Simulation summary

Compound	Space group	measured	Method	Remark	Result
olivine-type GdNaGeO₄	-	saturation moment per atom 1.01 μB (polycrystal, in a saturating field, 0.4 K, saturation magnetisation in fields up to 7 T)	r²SCAN	the magnetic order is undecided	largest site-resolved magnetic moment 6.85 μB; magnetisation μ0M 0.00 T; energy of the lowest non-ferromagnetic order relative to the ferromagnetic state 0.0 meV per magnetic atom
thiospinel Rh₂FeS₄	-	-	r2SCAN+rVV10	the magnetic order is undecided	largest site-resolved magnetic moment 3.07 μB; magnetisation μ0M 0.00 T
Fe3Ga5O12	Pm	-	r²SCAN	-	largest site-resolved magnetic moment 3.88 μB; magnetisation μ0M 0.00 T; energy of the lowest non-ferromagnetic order relative to the ferromagnetic state -50 meV per magnetic atom
AlScLa₃S₇	No. 173	-	r²SCAN	the magnetic order is undecided	largest site-resolved magnetic moment 0.16 μB; magnetisation μ0M 0.02 T; absolute DOS spin polarization at EF 44 %
AlCo₄Fe	No. 12	-	r²SCAN	-	largest site-resolved magnetic moment 2.99 μB; magnetisation μ0M 1.65 T; absolute DOS spin polarization at EF 60 %; energy of the lowest non-ferromagnetic order relative to the ferromagnetic state 58 meV per magnetic atom
MoGaCd₇Ag₁₆Si₇Te₈Se₂₄	No. 8	-	r2SCAN+rVV10	the magnetic order is undecided	largest site-resolved magnetic moment 1.97 μB; magnetisation μ0M 0.00 T; energy of the lowest non-ferromagnetic order relative to the ferromagnetic state -1 meV per magnetic atom
Al₃Mn₂Li₃O₈	No. 166	-	r2SCAN+U	-	largest site-resolved magnetic moment 4.12 μB; magnetisation μ0M 0.00 T; energy of the lowest non-ferromagnetic order relative to the ferromagnetic state -86 meV per magnetic atom
RaCaFe4O7	Cc	-	r2SCAN+U	-	largest site-resolved magnetic moment 3.68 μB; magnetisation μ0M 0.00 T; energy of the lowest non-ferromagnetic order relative to the ferromagnetic state -128 meV per magnetic atom
Cu₃BaO₄	No. 123	-	r2SCAN+U	the magnetic order is undecided	largest site-resolved magnetic moment 0.67 μB; magnetisation μ0M 0.00 T; energy of the lowest non-ferromagnetic order relative to the ferromagnetic state -112 meV per magnetic atom
VZr₂ScN₄	No. 139	-	r²SCAN	-	largest site-resolved magnetic moment 1.81 μB; magnetisation μ0M 0.00 T; absolute DOS spin polarization at EF 0.00 %; energy of the lowest non-ferromagnetic order relative to the ferromagnetic state -70 meV per magnetic atom
Al₂RuSi	No. 129	-	r²SCAN	-	largest site-resolved magnetic moment 0.49 μB; magnetisation μ0M 0.00 T; absolute DOS spin polarization at EF 0.00 %; energy of the lowest non-ferromagnetic order relative to the ferromagnetic state -11 meV per magnetic atom
Fe₂SiO₄	No. 122	Fe2SiO4 (Pnma): ordered moment 4 μB (for Fe, 4.2 K, Fe I site)	r2SCAN+U	-	largest site-resolved magnetic moment 3.38 μB; magnetisation μ0M 0.00 T; energy of the lowest non-ferromagnetic order relative to the ferromagnetic state -32 meV per magnetic atom
NiAsO₃	No. 162	-	r2SCAN+U	-	largest site-resolved magnetic moment 1.70 μB; magnetisation μ0M 0.00 T; energy of the lowest non-ferromagnetic order relative to the ferromagnetic state -11 meV per magnetic atom
Fe₃SrCsO₆	No. 4	-	r2SCAN+U	-	largest site-resolved magnetic moment 3.69 μB; magnetisation μ0M 0.00 T; energy of the lowest non-ferromagnetic order relative to the ferromagnetic state -311 meV per magnetic atom
Co2HfSi	Fm-3m	-	r²SCAN	-	largest site-resolved magnetic moment 1.18 μB; magnetisation μ0M 0.45 T; absolute DOS spin polarization at EF 100 %; energy of the lowest non-ferromagnetic order relative to the ferromagnetic state 148 meV per magnetic atom
WZn₈Mg₂₃Te₃₂	No. 111	-	r2SCAN+rVV10	-	largest site-resolved magnetic moment 2.36 μB; magnetisation μ0M 0.00 T; energy of the lowest non-ferromagnetic order relative to the ferromagnetic state -1 meV per magnetic atom
Ru₂O₅	No. 57	-	r²SCAN	-	largest site-resolved magnetic moment 0.99 μB; magnetisation μ0M 0.00 T; absolute DOS spin polarization at EF 0.00 %; energy of the lowest non-ferromagnetic order relative to the ferromagnetic state -110 meV per magnetic atom
Ru₃FeMg₆	No. 155	-	r²SCAN	-	largest site-resolved magnetic moment 2.81 μB; magnetisation μ0M 0.00 T; absolute DOS spin polarization at EF 0.00 %; energy of the lowest non-ferromagnetic order relative to the ferromagnetic state -32 meV per magnetic atom
Cs6Ag3MnTa2Te12	Fddd	-	r2SCAN+rVV10	-	largest site-resolved magnetic moment 3.18 μB; magnetisation μ0M 0.00 T; energy of the lowest non-ferromagnetic order relative to the ferromagnetic state -11 meV per magnetic atom
Sc5Ge2	P-1	-	r²SCAN	-	largest site-resolved magnetic moment 0.32 μB; magnetisation μ0M 0.00 T; absolute DOS spin polarization at EF 0.00 %; energy of the lowest non-ferromagnetic order relative to the ferromagnetic state -7 meV per magnetic atom
Ga₂IrCa₃Ba₃	No. 189	-	r²SCAN	-	largest site-resolved magnetic moment 0.22 μB; magnetisation μ0M 0.00 T; absolute DOS spin polarization at EF 0.00 %; energy of the lowest non-ferromagnetic order relative to the ferromagnetic state -18 meV per magnetic atom
MnO₂	No. 87	MnO2 (P42/mnm): ordered moment 2.34 μB (for Mn)	r²SCAN	-	largest site-resolved magnetic moment 2.46 μB; magnetisation μ0M 0.00 T; energy of the lowest non-ferromagnetic order relative to the ferromagnetic state -43 meV per magnetic atom
ZnAuTi₂Sb₃	No. 8	-	r2SCAN+rVV10	-	largest site-resolved magnetic moment 0.67 μB; magnetisation μ0M 0.00 T; absolute DOS spin polarization at EF 0.00 %; energy of the lowest non-ferromagnetic order relative to the ferromagnetic state -36 meV per magnetic atom
CaMo2O4	I-4m2	-	HSE	-	largest site-resolved magnetic moment 1.45 μB; magnetisation μ0M 0.00 T
CrPTe3	C2/m	-	r2SCAN+rVV10	the magnetic order is undecided	largest site-resolved magnetic moment 3.12 μB; magnetisation μ0M 0.00 T; energy of the lowest non-ferromagnetic order relative to the ferromagnetic state 0.0 meV per magnetic atom
CuSrS₂O₆	No. 2	-	r²SCAN	the magnetic order is undecided	largest site-resolved magnetic moment 0.44 μB; magnetisation μ0M 0.06 T; absolute DOS spin polarization at EF 74 %; energy of the lowest non-ferromagnetic order relative to the ferromagnetic state 0.0 meV per magnetic atom
U4Os7Be6	Im-3m	-	r²SCAN	-	largest site-resolved magnetic moment 0.83 μB; magnetisation μ0M 0.17 T; absolute DOS spin polarization at EF 42 %; energy of the lowest non-ferromagnetic order relative to the ferromagnetic state 13 meV per magnetic atom
V₂MnY₂Si₃O₁₂	No. 142	-	r2SCAN+U	-	largest site-resolved magnetic moment 4.42 μB; magnetisation μ0M 0.00 T; energy of the lowest non-ferromagnetic order relative to the ferromagnetic state -9.9 meV per magnetic atom
VCaC	No. 2	-	r²SCAN	-	largest site-resolved magnetic moment 0.08 μB; magnetisation μ0M 0.01 T; absolute DOS spin polarization at EF 1 %
Ni₃Tl₂F₈	No. 166	-	r2SCAN+U	the magnetic order is undecided	largest site-resolved magnetic moment 1.75 μB; magnetisation μ0M 0.33 T; energy of the lowest non-ferromagnetic order relative to the ferromagnetic state 0.0 meV per magnetic atom
SrN₂	No. 139	-	r2SCAN+rVV10	-	largest site-resolved magnetic moment 0.26 μB; magnetisation μ0M 0.00 T; absolute DOS spin polarization at EF 0.00 %; energy of the lowest non-ferromagnetic order relative to the ferromagnetic state -59.6 meV per magnetic atom
GaMnB	No. 74	-	r²SCAN	the magnetic order is undecided	largest site-resolved magnetic moment 2.43 μB; magnetisation μ0M 0.70 T; absolute DOS spin polarization at EF 6 %; energy of the lowest non-ferromagnetic order relative to the ferromagnetic state 1 meV per magnetic atom